Simulation summary

[HSE06] melt-quenched amorphous aluminum-magnesium-oxygen (28.6 at.% Al, 14.3 at.% Mg and 57.1 at.% O), Clᵢ defect, average over sites (remark: this method missed its lab check; a learned potential made the glass; only 1 of 6 sites gave a value): ε_vert(0→+1) − E_VBM = -0.64 eV, vertical trap depth below the conduction band edge for q = 0 → +1 = 5.99 eV
[r²SCAN] LaRh₆As₄ (P6̄m2, #187): reflectance at a wavelength of 450 nm = 48 %, reflectance at a wavelength of 550 nm = 53 %, reflectance at a wavelength of 633 nm = 51 %, reflectance at a wavelength of 650 nm = 51 %
[r2SCAN + SOC] Ba₃Zn₆Si₄TeO₂₀ (C2/m, #12), mobile electrons: peak thermoelectric power factor per relaxation time at 300 K = 2.7 ×10¹⁰ W/(m K² s), peak thermoelectric power factor per relaxation time at 600 K = 7.2 ×10¹⁰ W/(m K² s), peak thermoelectric power factor per relaxation time at 900 K = 12 ×10¹⁰ W/(m K² s)
[a hybrid's calculation of manganese's light (HSE06 ΔSCF on r2SCAN+U's structure, scaled to measurement)] CdZn₂S₃ (Cmc2₁, #36): emission energy Eem of Mn²⁺ = 2.204 eV
[r2SCAN + SOC] Cu₂CdSiTeSe₃ (Cm, #8), mobile electrons (remark: The undoped crystal's own electrons and holes change the coefficient by 10 μV/K or more up to 10¹⁸ per cm³ at 900 K, and the second set's often at heavier doping and lower temperature too. Those values hang on the gap, and on giving electrons and holes the same relaxation time. r2SCAN usually makes a gap too narrow. HSE06 gives these bands a gap of 1.28 eV): S at carrier concentration 1e+18 cm⁻³ and T = 600 K = -315 μV K⁻¹, S at carrier concentration 1e+19 cm⁻³ and T = 600 K = -149 μV K⁻¹, S at carrier concentration 1e+20 cm⁻³ and T = 600 K = -81 μV K⁻¹
[MGGAC] Fe₆Co₂PdNi₃ (P2/m, #10), Al_Co defect, 1/4 substitution: electronic DOS in a window of about ±0.4 eV centered on the Fermi energy = 0.684 states/eV per atom, DOS spin polarization near EF = -58.95 %, total magnetic moment per cell = 43.22 μ_B, maximum local spin moment = 2.953 μ_B
[r2SCAN+rVV10] Rb(NH₃)₂Br (C2/c, #15): hole eff. mass (10° from bc-plane normal) = 1.5 m_0, b-axis hole effective mass = 10 m_0, hole effective mass mh* at 10° from [001] = 12 m_0
[r²SCAN] B1 MgSe, ε_biax = +4.5% in the (110) plane, all other strains zero: computed band gap = 2.09 eV; vs lab value: unstrained MgSe (zinc blende, F-43m): band gap = 4.05 eV (300 K)
[r2SCAN+U+rVV10] TlMoH₂Cl₈ (P1̄, #2): conduction-band density-of-states effective mass = 1.9 m_0, effective density of states at the conduction band edge at 300 K = 6.3e+19 cm⁻³, energy of the next same-spin conduction band above the lowest conduction band = 0.14 eV, exchange splitting between the conduction band minima of the two spin channels = 0.76 eV, effective mass of a hole (m*h) = 2.9 m_0, valence-band density-of-states effective mass = 2.3 m_0
[r²SCAN] WAlSi (P3₂12, #153): unscreened Drude plasma energy = 3.16 eV, minimum Drude plasma frequency over polarization directions = 2.56 eV, energy of the lowest plasmon mode = 21.51 eV, total solar absorptance of an opaque surface = 56 %, luminous transmittance T_lum for a 10 nm thin film = 27 %, spectral width of the hyperbolic regime = 0.00 eV
[r²SCAN] ZnC₂O₄ (P2₁/c, #14): heat of formation = -1.34 eV/atom; vs lab value: formation enthalpy = -984.7 kJ/mol (powder)
[HSE06] C₁₂H₃₄Cl₂N₄O₂P₂Pt (P1̄, #2): computed band gap = 5.47 eV
[rigid-ion Morse (force field)] Sc2SrSnO6 (R3) (remark: without LO-TO splitting): ω_max(Γ) = 779 1/cm
[r2SCAN with HSE06 band edges] Hf/AlSb(110) stack (remark: this method failed a lab check: a barrier's change between two contacts on one III–V crystal; this method failed a lab check: a barrier's change between two nitrides or other such compounds on Si or Ge): Schottky barrier height for electrons = 0.66 eV, Schottky barrier height for holes = 0.91 eV
[r2SCAN+rVV10] K₂Cu₂HfTe₄ (C222, #21): modulus of the hafnium nuclear quadrupole coupling e²Qq/h = 472 MHz, frequency of the uppermost Hf NQR line = 101 MHz, EFG tensor eigenvalue Vzz for Te = 16.1 ×10²¹ V/m², ηQ(Te) = 0.79
[HSE06] orthorhombic YF₃, Ti_Y defect (remark: further charges may be stable): (1+/0) thermodynamic transition level above the valence band edge = 4.18 eV, (1+/0) thermodynamic transition level below the conduction band edge = 6.07 eV, (0/1-) thermodynamic transition level above the valence band edge = 6.87 eV, (0/1-) thermodynamic transition level below the conduction band edge = 3.38 eV, (1-/3-) thermodynamic transition level above the valence band edge = 9.92 eV, (1-/3-) thermodynamic transition level below the conduction band edge = 0.32 eV